First-principles data

Calculations on rhombohedral HfCs$_{2}$Br$_{3}$I$_{3}$ [#160] with PBEsol yield a volume of 39.4 Å³/atom.

Calculations on cubic PdPbTe [#198] with r2SCAN yield a volume of 25.1 Å³/atom.

Calculations on orthorhombic ZnZr$_{7}$ [#42] with PBEsol yield a volume of 21.2 Å³/atom.

Calculations on hexagonal InAg$_{2}$Au [#187] with PET-OMat-S (machine-learned potential) yield a volume of 19.4 Å³/atom.

Calculations on cubic MgRa$_{2}$Cl$_{6}$ [#225] with r²SCAN0 yield a volume of 26.4 Å³/atom.

As measured, HgCuSI (Pna21) has a volume of 26.11 Å³/atom (diffraction). Calculations on orthorhombic HgCuSI [#33] with r2SCAN yield a volume of 26.5 Å³/atom.

With PBE, we obtain for orthorhombic PtTa$_{4}$B$_{4}$ [#59] a volume of 11.8 Å³/atom.

Measurements on ReSi (P213) find a volume of 13.61 Å³/atom (diffraction). With r2SCAN, we obtain for ReSi [P213] a volume of 13.6 Å³/atom.